Computed values

- V5Ge2B in I4/mcm, tetragonal: r²SCAN volume 12.4 Å³ per atom
- CsTi3Bi5 in P6/mmm: r²SCAN+rVV10 volume 30.2 Å³ per atom
- K5H4Cl in R-3m, rhombohedral: r²SCAN volume 24.5 Å³ per atom
- IrV in I4_1/amd, tetragonal: PET-OMAD-S (machine-learned potential) volume 13.5 Å³ per atom [experiment: IrV (P4/mmm): volume 13.79 Å³/atom (diffraction)]
- Fe2CaSi2 in I4/mmm, tetragonal, -2% uniaxial deformation along [100]: PET-OMat-S (machine-learned potential) volume 15.3 Å³ per atom
- BaFeGa3 in Pm-3m: r²SCAN volume 21.2 Å³ per atom
- PdAg2K3F9 in P-3m1, trigonal: r²SCAN volume 16.1 Å³ per atom
- PtRhFeNb in Pmmm, orthorhombic: r²SCAN volume 14.5 Å³ per atom
- Mg2In8Al in P4/mmm: r²SCAN volume 24.5 Å³ per atom
- MgTe in R3m, rhombohedral: r²SCAN+rVV10 volume 33.4 Å³ per atom [experiment: MgTe (P63mc): volume 33.00 Å³/atom (diffraction)]
- MgMnO5As in P2_12_12_1, orthorhombic: r²SCAN+U volume 12.8 Å³ per atom
- Bi2Ga2Cr in Ibam, orthorhombic: GGA-PBEsol volume 22.1 Å³ per atom